Calculated properties

We ran DFT (r2SCAN) on monoclinic K3Ca2RhO6 [C2/m] and found that its electric field gradient Vzz at Ca is 3.47 ×10²¹ V/m², its EFG asymmetry parameter η at the Ca site is 0.12, its absolute value of the nuclear quadrupole coupling constant of calcium is 3.43 MHz, its highest Ca NQR frequency is 0.733 MHz, its electric field gradient Vzz at Rh is 14.5 ×10²¹ V/m² and its EFG asymmetry parameter η at the Rh site is 0.07.
We ran r2SCAN+rVV10 on orthorhombic Rb2USe2S2 [Immm] and found that its electric field gradient Vzz at Rb is 2.19 ×10²¹ V/m², its EFG asymmetry parameter η at the Rb site is 0.49, its absolute value of the nuclear quadrupole coupling constant of rubidium is 7.08 MHz, its highest Rb NQR frequency is 3.68 MHz, its electric field gradient Vzz at Se is -9.08 ×10²¹ V/m² and its EFG asymmetry parameter η at the Se site is 0.38.
We ran r2SCAN+rVV10 on orthorhombic Ag2SiTe3 [Cmc21] and found that its electric field gradient Vzz at Ag is 3.28 ×10²¹ V/m², its EFG asymmetry parameter η at the Ag site is 0.66, its electric field gradient Vzz at Si is -2.62 ×10²¹ V/m² and its EFG asymmetry parameter η at the Si site is 0.90.
When triclinic La4CoMn3O12 [P-1] is calculated with r2SCAN+U, the electric field gradient Vzz at Co is 10.5 ×10²¹ V/m², the EFG asymmetry parameter η at the Co site is 0.10, the absolute value of the nuclear quadrupole coupling constant of cobalt is 107 MHz and the highest Co NQR frequency is 22.8 MHz.
When orthorhombic Y6Zn5Ge [Cmmm] is calculated with DFT (r2SCAN), the electric field gradient Vzz at Ge is 1.81 ×10²¹ V/m², the EFG asymmetry parameter η at the Ge site is 0.64, the absolute value of the nuclear quadrupole coupling constant of germanium is 8.59 MHz and the highest Ge NQR frequency is 1.38 MHz.
We ran DFT (r2SCAN) on Sc3Pd2Al4 [C2/m] and found that its electric field gradient Vzz at Pd is 4.85 ×10²¹ V/m², its EFG asymmetry parameter η at the Pd site is 0.48, its absolute value of the nuclear quadrupole coupling constant of palladium is 77.4 MHz and its highest Pd NQR frequency is 22.3 MHz.
When tetragonal KAg2AsO4 [I-42m] is calculated with DFT (r2SCAN), the electric field gradient Vzz at As is 0.22 ×10²¹ V/m², the EFG asymmetry parameter η at the As site is 0.00, the absolute value of the nuclear quadrupole coupling constant of arsenic is 1.64 MHz, the highest As NQR frequency is 0.820 MHz, the electric field gradient Vzz at O is 11.8 ×10²¹ V/m² and the EFG asymmetry parameter η at the O site is 0.52.
We ran DFT (r2SCAN) on tetragonal V4RuRh4 [I4/mmm] and found that its electric field gradient Vzz at V is -1.72 ×10²¹ V/m², its EFG asymmetry parameter η at the V site is 0.02, its absolute value of the nuclear quadrupole coupling constant of vanadium is 2.16 MHz, its highest V NQR frequency is 0.462 MHz, its electric field gradient Vzz at Ru is -6.06 ×10²¹ V/m² and its EFG asymmetry parameter η at the Ru site is 0.08.
When orthorhombic HfNb11 [Cmmm] is calculated with DFT (r2SCAN), the electric field gradient Vzz at Hf is -2.91 ×10²¹ V/m², the EFG asymmetry parameter η at the Hf site is 0.48, the absolute value of the nuclear quadrupole coupling constant of hafnium is 237 MHz and the highest Hf NQR frequency is 49.6 MHz.
When trigonal Sc2MgRh3 [P-3m1] is calculated with DFT (r2SCAN), the electric field gradient Vzz at Sc is 0.52 ×10²¹ V/m², the EFG asymmetry parameter η at the Sc site is 0.00, the absolute value of the nuclear quadrupole coupling constant of scandium is 2.79 MHz, the highest Sc NQR frequency is 0.598 MHz, the electric field gradient Vzz at Mg is -0.26 ×10²¹ V/m² and the EFG asymmetry parameter η at the Mg site is 0.00.
When tetragonal HfPd2 [I4/mmm] is calculated with DFT (r2SCAN), the electric field gradient Vzz at Hf is 4.03 ×10²¹ V/m², the EFG asymmetry parameter η at the Hf site is 0.00, the absolute value of the nuclear quadrupole coupling constant of hafnium is 328 MHz, the highest Hf NQR frequency is 70.4 MHz, the electric field gradient Vzz at Pd is -9.73 ×10²¹ V/m² and the EFG asymmetry parameter η at the Pd site is 0.00.
When orthorhombic Sr2LaGaO5 [Fmmm] is calculated with DFT (r2SCAN), the electric field gradient Vzz at La is -10.8 ×10²¹ V/m², the EFG asymmetry parameter η at the La site is 0.37, the absolute value of the nuclear quadrupole coupling constant of lanthanum is 53.9 MHz, the highest La NQR frequency is 11.4 MHz, the electric field gradient Vzz at Ga is -4.53 ×10²¹ V/m² and the EFG asymmetry parameter η at the Ga site is 0.12.
When tetragonal VPt6Au [P4/mmm] is calculated with DFT (r2SCAN), the electric field gradient Vzz at V is -1.27 ×10²¹ V/m², the EFG asymmetry parameter η at the V site is 0.00, the absolute value of the nuclear quadrupole coupling constant of vanadium is 1.59 MHz and the highest V NQR frequency is 0.341 MHz.
When orthorhombic UMnB4 [Pbam] is calculated with DFT (r2SCAN), the electric field gradient Vzz at Mn is 2.08 ×10²¹ V/m², the EFG asymmetry parameter η at the Mn site is 0.83, the absolute value of the nuclear quadrupole coupling constant of manganese is 16.6 MHz and the highest Mn NQR frequency is 4.51 MHz.
When hexagonal Y5Al3 [P63/mcm] is calculated with DFT (r2SCAN), the electric field gradient Vzz at Al is 2.52 ×10²¹ V/m², the EFG asymmetry parameter η at the Al site is 0.32, the absolute value of the nuclear quadrupole coupling constant of aluminum is 8.95 MHz and the highest Al NQR frequency is 2.63 MHz.
When monoclinic K2Cr2PuS6 [C2/m] is calculated with DFT (r2SCAN), the electric field gradient Vzz at K is -2.75 ×10²¹ V/m², the EFG asymmetry parameter η at the K site is 0.08, the absolute value of the nuclear quadrupole coupling constant of potassium is 4.01 MHz, the highest K NQR frequency is 2.01 MHz, the electric field gradient Vzz at Cr is -0.41 ×10²¹ V/m² and the EFG asymmetry parameter η at the Cr site is 0.20.
When tetragonal SrRh4Ge6 [I-42m] is calculated with DFT (r2SCAN), the electric field gradient Vzz at Sr is 8.30 ×10²¹ V/m², the EFG asymmetry parameter η at the Sr site is 0.00, the absolute value of the nuclear quadrupole coupling constant of strontium is 61.2 MHz, the highest Sr NQR frequency is 10.2 MHz, the electric field gradient Vzz at Rh is 5.69 ×10²¹ V/m² and the EFG asymmetry parameter η at the Rh site is 0.70.
When orthorhombic Ta4Mo3Fe [Pmmm] is calculated with DFT (r2SCAN), the electric field gradient Vzz at Fe is 1.95 ×10²¹ V/m² and the EFG asymmetry parameter η at the Fe site is 0.29.
When C30H22Fe2N4O4 [P-1] is calculated with r2SCAN+rVV10, the electric field gradient Vzz at Fe is 11.6 ×10²¹ V/m² and the EFG asymmetry parameter η at the Fe site is 0.08.
When Ca2HgF6 [Immm] is calculated with DFT (r2SCAN), the electric field gradient Vzz at Ca is -0.056 ×10²¹ V/m², the EFG asymmetry parameter η at the Ca site is 0.81, the absolute value of the nuclear quadrupole coupling constant of calcium is 0.056 MHz and the highest Ca NQR frequency is 0.011 MHz.
We ran r2SCAN+U on orthorhombic U(PO4)Cl [Cmcm] and found that its electric field gradient Vzz at P is 1.83 ×10²¹ V/m², its EFG asymmetry parameter η at the P site is 0.34, its electric field gradient Vzz at Cl is 9.45 ×10²¹ V/m², its EFG asymmetry parameter η at the Cl site is 0.00, its absolute value of the nuclear quadrupole coupling constant of chlorine is 18.7 MHz and its highest Cl NQR frequency is 9.33 MHz.
When cubic Ti4Fe7Ge6 [Im-3m] is calculated with DFT (r2SCAN), the electric field gradient Vzz at Ti is 6.64 ×10²¹ V/m², the EFG asymmetry parameter η at the Ti site is 0.02, the absolute value of the nuclear quadrupole coupling constant of titanium is 39.7 MHz, the highest Ti NQR frequency is 8.50 MHz, the electric field gradient Vzz at Ge is -2.86 ×10²¹ V/m² and the EFG asymmetry parameter η at the Ge site is 0.83.
We ran DFT (r2SCAN) on hexagonal V4GaC2S [P-6m2] and found that its electric field gradient Vzz at S is 2.16 ×10²¹ V/m², its EFG asymmetry parameter η at the S site is 0.00, its absolute value of the nuclear quadrupole coupling constant of sulfur is 3.63 MHz and its highest S NQR frequency is 1.81 MHz.
When AgAuZn5 [Imma] is calculated with DFT (r2SCAN), the electric field gradient Vzz at Ag is -4.04 ×10²¹ V/m².
When orthorhombic Zn5MnO4(BO3)2 [Pmc21] is calculated with r2SCAN+U, the electric field gradient Vzz at Mn is 2.45 ×10²¹ V/m², the EFG asymmetry parameter η at the Mn site is 0.72, the absolute value of the nuclear quadrupole coupling constant of manganese is 19.5 MHz and the highest Mn NQR frequency is 5.41 MHz.
We ran r2SCAN+rVV10 on Ba2MnPuS5 [Cmc21] and found that its electric field gradient Vzz at Mn is 5.27 ×10²¹ V/m², its EFG asymmetry parameter η at the Mn site is 0.33, its absolute value of the nuclear quadrupole coupling constant of manganese is 42.1 MHz and its highest Mn NQR frequency is 12.4 MHz.
When tetragonal zircon BiVO4 [I41/amd] is calculated with DFT (r2SCAN), the electric field gradient Vzz at Bi is 9.11 ×10²¹ V/m², the EFG asymmetry parameter η at the Bi site is 0.00, the absolute value of the nuclear quadrupole coupling constant of bismuth is 93.0 MHz, the highest Bi NQR frequency is 15.5 MHz, the electric field gradient Vzz at V is -3.15 ×10²¹ V/m² and the EFG asymmetry parameter η at the V site is 0.00. Experimentally, BiVO4 (C2/c) has a field gradient asymmetry of 0.38 (for V, by solid-state ⁵¹V NMR, on a polycrystal).
When hexagonal Ta2Be3Al [P63/mmc] is calculated with DFT (r2SCAN), the electric field gradient Vzz at Ta is -2.89 ×10²¹ V/m², the EFG asymmetry parameter η at the Ta site is 0.00, the absolute value of the nuclear quadrupole coupling constant of tantalum is 221 MHz, the highest Ta NQR frequency is 47.4 MHz, the electric field gradient Vzz at Be is 0.26 ×10²¹ V/m² and the EFG asymmetry parameter η at the Be site is 0.26.
We ran r2SCAN+rVV10 on tetragonal Cs2RbSn2I7 [I4/mmm] and found that its electric field gradient Vzz at Cs is -2.26 ×10²¹ V/m², its EFG asymmetry parameter η at the Cs site is 0.00, its absolute value of the nuclear quadrupole coupling constant of cesium is 0.187 MHz, its highest Cs NQR frequency is 0.040 MHz, its electric field gradient Vzz at Rb is 0.48 ×10²¹ V/m² and its EFG asymmetry parameter η at the Rb site is 0.00.
We ran DFT (r2SCAN) on LaCuGa2Al4 [P4/mmm] and found that its electric field gradient Vzz at Al is 1.66 ×10²¹ V/m², its EFG asymmetry parameter η at the Al site is 0.64, its absolute value of the nuclear quadrupole coupling constant of aluminum is 5.88 MHz and its highest Al NQR frequency is 1.65 MHz.
When monoclinic Ba2InGa2As4 [C2/m] is calculated with r2SCAN+rVV10, the electric field gradient Vzz at Ba is 2.29 ×10²¹ V/m², the EFG asymmetry parameter η at the Ba site is 0.87, the absolute value of the nuclear quadrupole coupling constant of barium is 13.1 MHz, the highest Ba NQR frequency is 7.32 MHz, the electric field gradient Vzz at In is 14.9 ×10²¹ V/m² and the EFG asymmetry parameter η at the In site is 0.02.
When orthorhombic HfNi6Al6 [Immm] is calculated with DFT (r2SCAN), the electric field gradient Vzz at Hf is -8.76 ×10²¹ V/m², the EFG asymmetry parameter η at the Hf site is 0.08, the absolute value of the nuclear quadrupole coupling constant of hafnium is 714 MHz and the highest Hf NQR frequency is 153 MHz.